NbMnPd6 (P4/mmm) | r²SCAN | orientationally averaged coefficient of linear thermal expansion αL at 300 K from fully quasiharmonic r²SCAN calculations: 12.5 ppm/K | fraction of the positive contribution to thermal expansion canceled by modes with negative Grüneisen parameters at 300 K (r2SCAN): 0.00 %
Ba4 O19 Ta6 (I23) | r²SCAN | orientationally averaged coefficient of linear thermal expansion αL at 300 K from fully quasiharmonic r²SCAN calculations: 8.4 ppm/K | fraction of the positive contribution to thermal expansion canceled by modes with negative Grüneisen parameters at 300 K (r2SCAN): 1 %
ordered InSb0.25As0.75 (P-43m) | r²SCAN+rVV10 | orientationally averaged coefficient of linear thermal expansion αL at 300 K from fully quasiharmonic r²SCAN calculations: 5.3 ppm/K | degree of cancellation of the positive thermal expansivity contribution by negative-γ phonon modes at T = 300 K (r2SCAN with dispersion correction): 28 %
ScAlO3 perovskite (Pnma) | r²SCAN | orientationally averaged coefficient of linear thermal expansion αL at 300 K from fully quasiharmonic r²SCAN calculations: 7.4 ppm/K | fraction of the positive contribution to thermal expansion canceled by modes with negative Grüneisen parameters at 300 K (r2SCAN): 0.00 %; vs expt.: linear thermal expansion coefficient 9 10⁻⁶/K (283 to 1373 K, high-temperature X-ray powder diffraction)